Crystal, Symmetry, measured, Theory, Result
Co3 In2 Rh1 Ti2, "P-4m2, No. 115", -, r2SCAN, modulus of elasticity in shear 80 GPa; E 206 GPa
Au1 Cu1 O4 Zn1, "Imma, No. 74", -, r2SCAN, modulus of elasticity in shear 25.7 GPa; E 70.1 GPa; Poisson's ratio (μ) 0.36; ρ 7.17 g/cm^3; modulus of hydrostatic compression 56.0 GPa; AU 6.1
Ca2RhCu, P21/m, -, r2SCAN, modulus of elasticity in shear 23.7 GPa; E 60.8 GPa; Poisson's ratio (μ) 0.28; ρ 4.50 g/cm^3; modulus of hydrostatic compression 46.4 GPa; AU 0.28
Mo2 Te6 W1, "P21/m, No. 11", -, r2SCAN+rVV10, modulus of elasticity in shear 18 GPa; E 46 GPa
MgSO3·5H2O, P1, -, r2SCAN+rVV10, modulus of elasticity in shear 17 GPa; E 45 GPa
La3InSn3, C2/m, -, r2SCAN, modulus of elasticity in shear 28.1 GPa; E 72.5 GPa; Poisson's ratio (μ) 0.29; ρ 6.84 g/cm^3; modulus of hydrostatic compression 56.9 GPa; AU 1.5
H2 O1 Sr1, "P21/m, No. 11", -, r2SCAN, modulus of elasticity in shear 20 GPa; E 50 GPa
C24H24CuN6O8S2, "P-1, No. 2", -, r2SCAN+rVV10, modulus of elasticity in shear 11.8 GPa; E 31.0 GPa; Poisson's ratio (μ) 0.32; ρ 1.86 g/cm^3; modulus of hydrostatic compression 21.4 GPa; AU 7.2
K2 S2 Sn1, "P21/c, No. 14", -, r2SCAN+rVV10, modulus of elasticity in shear 9 GPa; E 24 GPa
La3 O1 Tl1, "Pm-3m, No. 221", -, r2SCAN, modulus of elasticity in shear 38 GPa; E 96 GPa
La1 Ni3 O12 Tc4, "Im-3, No. 204", -, r2SCAN, modulus of elasticity in shear 88 GPa; E 232 GPa
α-Fe6Ga5, -, -, r2SCAN, modulus of elasticity in shear 66.1 GPa; E 171 GPa; Poisson's ratio (μ) 0.29; ρ 7.84 g/cm^3; modulus of hydrostatic compression 135 GPa; AU 0.15
B1 Ga1 Ge2 O12 Si2 Tl2, "I-4, No. 82", -, r2SCAN, modulus of elasticity in shear 28 GPa; E 73 GPa
As2 H3 Li1 O7, "C2/m, No. 12", -, r2SCAN, modulus of elasticity in shear 25.4 GPa; E 63.6 GPa; Poisson's ratio (μ) 0.25; ρ 3.38 g/cm^3; modulus of hydrostatic compression 42.0 GPa; AU 1.2
Sr2YInTe5, Cmc21, -, r2SCAN+rVV10, modulus of elasticity in shear 19.1 GPa; E 48.6 GPa; Poisson's ratio (μ) 0.27; ρ 5.53 g/cm^3; modulus of hydrostatic compression 34.9 GPa; AU 0.35
Er1 O3 V1, "Pnma, No. 62", -, r2SCAN+U, modulus of elasticity in shear 91 GPa
luzonite-type In0.25Ga0.75P, -, -, r2SCAN, modulus of elasticity in shear 49.6 GPa; E 124 GPa; Poisson's ratio (μ) 0.25; ρ 4.31 g/cm^3; modulus of hydrostatic compression 81.7 GPa; AU 0.45
Fe2 V4 Zr3, "P-1, No. 2", -, r2SCAN, modulus of elasticity in shear 46.7 GPa; E 124 GPa; Poisson's ratio (μ) 0.33; ρ 6.79 g/cm^3; modulus of hydrostatic compression 120 GPa; AU 0.43
Mg1 O1 Sc3, "Pm-3m, No. 221", -, r2SCAN, modulus of elasticity in shear 68 GPa; E 162 GPa
Y2Te2Se, R-3m, -, r2SCAN, modulus of elasticity in shear 13 GPa; E 33 GPa
Ag2 Ru1 Sc2, "I4/mmm, No. 139", -, r2SCAN, modulus of elasticity in shear 47.4 GPa; E 125 GPa; Poisson's ratio (μ) 0.32; ρ 7.62 g/cm^3; modulus of hydrostatic compression 112 GPa; AU 0.37
Ba6Sb3O2, I4/mmm, -, r2SCAN+rVV10, modulus of elasticity in shear 15 GPa; E 41 GPa
Ca1 La2 Se4 Y1, "P2/m, No. 10", -, r2SCAN+rVV10, modulus of elasticity in shear 39.1 GPa; E 99.5 GPa; Poisson's ratio (μ) 0.27; ρ 5.72 g/cm^3; modulus of hydrostatic compression 72.4 GPa; AU 2.1
La4As3, I-43d, -, r2SCAN+rVV10, modulus of elasticity in shear 33.9 GPa; E 87.4 GPa; Poisson's ratio (μ) 0.29; ρ 6.70 g/cm^3; modulus of hydrostatic compression 68.4 GPa; AU 0.21
Ag3 Au1 Sc4, "P4/mmm, No. 123", -, r2SCAN, modulus of elasticity in shear 36.3 GPa; E 96.6 GPa; Poisson's ratio (μ) 0.33; ρ 7.35 g/cm^3; modulus of hydrostatic compression 95.0 GPa; AU 0.77
K2AlF5·H2O, Cmcm, -, r2SCAN, modulus of elasticity in shear 11.9 GPa; E 31.2 GPa; Poisson's ratio (μ) 0.31; ρ 2.68 g/cm^3; modulus of hydrostatic compression 20.9 GPa; AU 5.2
Al1 Pt2 Zn1, "P4/mmm, No. 123", -, r2SCAN, modulus of elasticity in shear 76.7 GPa; E 204 GPa; Poisson's ratio (μ) 0.33; ρ 14 g/cm^3; modulus of hydrostatic compression 197 GPa; AU 0.43
Au1 Co1 La2 N1, "P4/mmm, No. 123", -, r2SCAN, modulus of elasticity in shear 42.1 GPa; E 111 GPa; Poisson's ratio (μ) 0.32; ρ 8.88 g/cm^3; modulus of hydrostatic compression 100 GPa; AU 0.79
Bi7 Cs3 Se12, "Cm, No. 8", -, r2SCAN, modulus of elasticity in shear 16 GPa; E 40 GPa
HoVO4, I41/amd, "bulk modulus = 143 GPa (powder, high-pressure X-ray diffraction in argon)", r2SCAN, modulus of elasticity in shear 56.1 GPa; E 149 GPa; Poisson's ratio (μ) 0.33; ρ 5.92 g/cm^3; modulus of hydrostatic compression 146 GPa; AU 2.3
Pd4 Pt1 Sn1, "Cmmm, No. 65", -, r2SCAN, modulus of elasticity in shear 48.9 GPa; E 135 GPa; Poisson's ratio (μ) 0.38; ρ 13 g/cm^3; modulus of hydrostatic compression 183 GPa; AU 1.3
Gd2 Hg1 O4, "C2/m, No. 12", -, r2SCAN+rVV10, modulus of elasticity in shear 49 GPa; E 130 GPa